Calculated properties

In experiments on WS2 (single layer, P63/mmc), the hole mass is 0.4 m_e (monolayer, film, 110 K, ARPES). With LDA, we obtain for rhombohedral tungsten(IV) sulfide a hole effective mass (harmonic mean over directions) of 0.576 m_e.